Calculated properties

We ran r2SCAN on the point defect S_i in V3N2 in R-3c (remark: with one N atom pushed out of its site, with the framework broken) and found that its single-atom sulfur binding energy in the host is -2.17 eV.
We ran r2SCAN on Ca3SrS4 in Cmmm (at 600 K) and found that its intragranular κ_lat along the a axis (grain size 100 nm) is 3.2 W/m-K, its b-axis κph within one 100 nm crystallite is 2.8 W/m-K and its c-axis κph within one 100 nm crystallite is 3.7 W/m-K.
When CoZr2 (110) in I4/mcm (Zr-terminated, with 2 Co beneath) is calculated with r2SCAN, the WF is 3.3 eV.
When the point defect Sm_Cd in CdSbS2Cl in Pnma (in the growth that favours it most) is calculated with r2SCAN with HSE06 band edges, the defect formation energy with EF halfway between the VBM and CBM is 0.63 eV.
When NaFe2HP2O8 in P-1 (at 300 K) is calculated with r2SCAN+U, the median mean free path of heat carriers is 11 nm, the median speed of heat-carrying phonons is 2.4 km/s and the median lifetime of the phonons responsible for heat conduction is 4.5 ps.
We ran r2SCAN on Cu2B2Se3S in C2 (remark: signs depend on the cell's orientation) and found that its e34 is -0.08 C m⁻² and its e36 is -0.01 C m⁻².
When a-Si26.5Ba10.3O63.2 is calculated with r2SCAN+rVV10 (remark: a learned potential made the glass), the mass per unit volume is 3.474 g/cm3, the tensile modulus is 58.586 GPa, the cation coordination number (mean) is 5.005, the avg. bond length is 2.137 Å and the energy of formation from the elements is -3.102 eV per atom.
When GaBaSbS4 in P21/m is calculated with r2SCAN+rVV10, the elastic modulus c44 is 11.7 GPa, the elastic modulus c55 is 18.8 GPa, the elastic modulus c66 is 9.7 GPa, the elastic modulus c15 is -4.3 GPa, the elastic modulus c25 is 2.1 GPa and the elastic modulus c35 is 13.2 GPa.
When LaS2 in C2/m is calculated with HSE06, the average volume per atom is 26 Å³/atom. Experimentally, LaS2 (Pnma) has a volume of 22.93 Å³/atom (diffraction).
We ran PBEsol on GeP2 in Pa-3 and found that its average volume per atom is 17 Å³/atom.
We ran r2SCAN+rVV10 on La6RuIr2Cl3 in C2/m and found that its lightness in the CIE L*a*b* color space is 63, its CIE 1976 a* coordinate is 5, its CIE b* is -4 and its C* (CIELAB color) is 6.
When mobile holes (h⁺) in Bi2Te3 in P-3m1 is calculated with r2SCAN + spin-orbit coupling (remark: The undoped crystal's own electrons and holes change the coefficient by 10 μV/K or more up to 10¹⁹ per cm³ at 300 K, up to 10²⁰ at 600 K and up to 10²⁰ at 900 K, and the second set's often at heavier doping and lower temperature too. Those values, of which some even have their sign reversed, hang on the gap, and on giving electrons and holes the same relaxation time. r2SCAN usually makes a gap too narrow. HSE06 gives these bands a gap of 0.11 eV), the Seebeck coefficient (1e+18 cm⁻³ doping, 600 K) is -38 μV/K, the Seebeck coefficient (1e+19 cm⁻³ doping, 600 K) is 20 μV/K, the Seebeck coefficient (1e+20 cm⁻³ doping, 600 K) is 174 μV/K and the Seebeck coefficient (1e+21 cm⁻³ doping, 600 K) is 98 μV/K.